First-principles data

formula; space group; case; measured; theory; mean atomic volume [Å^3/atom]
ZnO; F-43m; +2.4% biaxial strain in the (001) plane; unstrained ZnO (P63mc): volume = 11.90 Å³/atom (298 K, diffraction); DFT (PBE); 12.5